Computed values

C2CoN2S2 (space group C2/m, #12), at 0.5 GPa | HSE06 hybrid DFT | net moment: 0.43 μB per atom
Nb3S6TeTl2 (space group P-62m, #189) | r2SCAN meta-GGA | nearest neighbours (Nb–S): 2.48 Å | nearest neighbours (Te–S): 2.97 Å | nearest neighbours (Tl–S): 2.99 Å
P4Pt4Zr3 (space group I-42m, #121) | PET-OMAD-S (machine-learned potential) | lowest optical phonon at the zone centre (negative if imaginary): -41.96 cm⁻¹
3R-S2Ta (space group R3m, #160) | r2SCAN+rVV10 | energy of formation: -1.21 eV per atom [observed: S2Ta (P63/mmc): formation enthalpy = -354 kJ/mol (powder, Kubaschewski's thermochemical tables)]
Cr4InMnSe8 (space group F-43m, #216) | r2SCAN meta-GGA | states at the Fermi level per eV per atom of its element (Mn 3d): 0.036 | states at the Fermi level per eV per atom of its element (In 5s): 0.29 | states at the Fermi level per eV per atom of its element (In 5p): 0.17 | states at the Fermi level per eV per atom of its element (Cr 3d): 0.73 | states at the Fermi level per eV per atom of its element (Se 4p): 0.16
O5SeW (space group Cc, #9) | r2SCAN meta-GGA | energy above hull: 45 meV/atom | cohesive energy: 5.11 eV/atom | density: 5.83 g/cm³ | formation energy with spin-orbit coupling: -1.569 eV/atom
AgHg2AlTe4 (space group I-42m) | HSE06 with spin–orbit coupling | undoped Seebeck coefficient (600 K): -444 μV/K | undoped Seebeck coefficient (900 K): -290 μV/K
In3SbTe6 (space group P2_1/m, #11), Mössbauer hyperfine parameters of 121Sb | r2SCAN+rVV10 | isomer shift against InSb (Sb): -5.10 mm/s | quadrupole coupling (Sb): 7.20 mm/s | field gradient Vzz (Sb): -16.4 ×10²¹ V/m² | field gradient's asymmetry (Sb): 0.06
AgLuTe2 (space group P-42_1m, #113), (101) face, 7.7 Å slab | DFT (PBEsol) | surface ionization energy: 5.33 eV
GeO4Ti (space group P2_1/c, #14), hydrogen interstitial | HSE06 hybrid DFT (remark: further charges may be stable) | transition level above valence band (+1/0): 3.03 eV | transition level below conduction band (+1/0): 0.19 eV
10H-SZn, zinc antisite on the sulfur site, position 2a, x/a = 0, y/b = 0, z/c = 0.28 | r2SCAN with HSE06 band edges | unpaired electrons (charge +2): 0.00 | unpaired electrons (charge +1): 1 | unpaired electrons (charge 0): 0.00 | unpaired electrons (charge -1): 1
RbPuO3(SeO3) (space group P1) | r2SCAN+U | energy above hull: 205 meV/atom | density: 4.73 g/cm³
BeCd5O6 (space group P3m1, #156) | r2SCAN meta-GGA | energy of formation: -1.30 eV per atom
Bi2Mg2Sr (space group P-3m1, #164), lithium on the strontium site, at the allowed chemical potentials that minimize its formation energy | r2SCAN+rVV10 with HSE06 band edges | formation energy with Fermi level at valence band top (charge 0): 0.74 eV | formation energy with Fermi level at valence band top (charge -1): 0.76 eV
1T-S2Zr, hole transport | r2SCAN with spin–orbit coupling (remark: The undoped crystal's own electrons and holes change the coefficient by 10 μV/K or more up to 10¹⁸ per cm³ at 900 K, and the second set's often at heavier doping and lower temperature too. Those values hang on the gap, and on giving electrons and holes the same relaxation time. r2SCAN usually makes a gap too narrow. HSE06 gives these bands a gap of 1.66 eV) | Seebeck coefficient at 900 K (doping 1e+18 per cm³): 610 μV/K | Seebeck coefficient at 900 K (doping 1e+19 per cm³): 499 μV/K | Seebeck coefficient at 900 K (doping 1e+20 per cm³): 304 μV/K | Seebeck coefficient at 900 K (doping 1e+21 per cm³): 134 μV/K
MoO3 (space group P63/m), F on O's site, site 6h at 0.01 0.28 0.25 | HSE06 hybrid DFT (remark: further charges may be stable) | transition level above valence band (+1/0): 2.68 eV | transition level below conduction band (+1/0): 1.64 eV
Au2MgSe4Si (space group I-42m, #121) | HSE06 hybrid DFT | theoretical smallest direct gap: 0.860 eV | hole mass (harmonic mean over directions): 0.264 m_e
Ba2CuNSe (space group P4/mmm, #123) | HSE06 hybrid DFT | theoretical band gap: 0.47 eV
YSc3O6 (space group Ia-3), N on O's site | HSE06 hybrid DFT | zero phonon line (electron capture at charge 0): 3.23 eV | relaxation energy (electron capture at charge 0): 1.19 eV | mean phonon energy (electron capture at charge 0): 59 meV | lower bound on the Huang Rhys factor (electron capture at charge 0): 20.2 | classical barrier to nonradiative capture (electron capture at charge 0): 0.87 eV | emission peak if radiative (electron capture at charge 0): 2.04 eV
CuGaHg2S4 (space group I-4, #82) | r2SCAN meta-GGA | lattice thermal conductivity along a at 300 K by the Boltzmann equation in r2SCAN: 0.93 W/(m K) | lattice thermal conductivity along b at 300 K by the Boltzmann equation in r2SCAN: 0.93 W/(m K) | lattice thermal conductivity along c at 300 K by the Boltzmann equation in r2SCAN: 0.91 W/(m K) | free path beyond which half of the heat is carried at 300 K by the Boltzmann equation in r2SCAN: 27.5 nm | mean lattice thermal conductivity with one isotope of each element at 300 K by the Boltzmann equation in r2SCAN: 0.93 W/(m K) | share of the heat-carrying phonons' scattering that is by four-phonon collisions at 300 K by the Boltzmann equation in r2SCAN: 35.6 %
Ag3P11 (space group Cm, #8), at 4.5 GPa | HSE06 hybrid DFT | theoretical smallest direct gap: 1.871 eV
INa3S (space group Pnma, #62) | r2SCAN+rVV10 | density: 2.66 g/cm³ | energy above competing phases: 44 meV/atom | cohesive energy: 2.89 eV/atom
Y2RuAuAl4 (space group Amm2) | r2SCAN meta-GGA | states at the Fermi level: 0.54 per eV per atom
orthorhombic KAs (001) on tetragonal MgF2 (100) | r2SCAN+rVV10 with HSE06 band edges | valence offset (film less substrate): 8.08 eV | conduction offset (film less substrate): -0.205 eV